Simulation summary

When SrHgTi2O6 [P42/nmc] (gap: HSE06, wavelength: 589, thickness: 500) is calculated with HSE06 (with r2SCAN's spin-orbit coupling added), the computed band gap with SOC is 3.03 eV and the computed lowest direct gap minus fundamental gap (SOC included) is 0.00 eV.
We ran r2SCANh on Ti3HfBa4O12 [R3m, No. 160] and found that its computed band gap with SOC is 3.93 eV, its theoretical density is 6.63 g/cm^3 and its decomposition energy (negative if stable) is 1 meV atom⁻¹.
Experiment gives SnSe2 (phase not stated) a band gap of 1.0 eV (single crystal, indirect, forbidden transitions, optical absorption). We ran derived from HSE06+D3 and from r2SCAN's bands fitted to HSE06's (with spin-orbit coupling) on SnSe2 [P42/nmc, No. 137] (temperature: 300, bands: hse06, carriers: electrons, doping: 19) and found that its computed band gap with SOC is 1.04 eV.
When Li2Zn2Se3 [R-3m] (temperature: 300, bands: hse06, carriers: holes, doping: 19) is calculated with derived from HSE06+D3 and from r2SCAN's bands fitted to HSE06's (with spin-orbit coupling), the computed band gap with SOC is 2.37 eV.
When MgTa2B4O12 [P-1, No. 2] is calculated with HSE06 hybrid DFT, the computed band gap with SOC is 5.66 eV.
Experimentally, Mg3SbN (Pm-3m) has a smallest direct gap of 1.3 eV (film, 295 K, optical absorption onset). When Mg3SbN [Pm-3m] (gap: HSE06, wavelength: 589, thickness: 500) is calculated with HSE06, changed by as much as spin-orbit coupling changes PBE's, the computed band gap with SOC is 1.27 eV.
We ran derived from HSE06 and from r2SCAN's bands fitted to HSE06's (with spin-orbit coupling) on Ti4Pb3SrO12 [I4mm, No. 107] (temperature: 300, bands: hse06, carriers: holes, doping: 19) and found that its computed band gap with SOC is 3.17 eV.